Simulation summary

Within r2SCAN meta-GGA, monoclinic NaSrBiO3 (space group No. 11) is found to have a VB1–VB2 splitting of 0.10 eV.
Within r²SCAN+U+rVV10, monoclinic SrPb2MnBr8 (space group No. 10) is found to have a mean atoms-in-molecules (AIM) charge on Sr of 1.60 e, a mean atoms-in-molecules (AIM) charge on Pb of 1.22 e, a mean atoms-in-molecules (AIM) charge on Mn of 1.38 e and a mean atoms-in-molecules (AIM) charge on Br of -0.68 e.
monoclinic CsK5I6 (space group No. 12) was studied in HSE06 hybrid DFT, where its calculated band gap E_g equals 4.96 eV.
tetragonal Ca3W2N6 (space group No. 139) was studied in HSE06 hybrid DFT, where its calculated E_gap with SO coupling equals 0.00 eV.
Within r²SCAN+U, monoclinic Ni5Al6O8(AsO4)4 (space group No. 12) is found to have a bulk modulus B of 169 GPa.
triclinic Rb2I2BrCl (space group No. 2) (superlattice with 2/2 periodicity) was studied in r2SCAN meta-GGA, where its volume per atom equals 43.6 Å³ per atom.
Within HSE06 + SOC, Ag2BiScSe4 (space group P2/m) is found to have a thermopower S (undoped, T = 600 K) of 62 μV/K and a thermopower S (undoped, T = 900 K) of 72 μV/K.
Within an estimate of Ce³⁺'s light (PBEsol ΔSCF and a learned potential's force constants), olivine-type NaLuSiO4 is found to have an estimated Stokes shift of the Ce³⁺ emission of 0.29 eV and an estimated bandwidth of each component of the Ce³⁺ emission doublet at room temperature of 229 meV.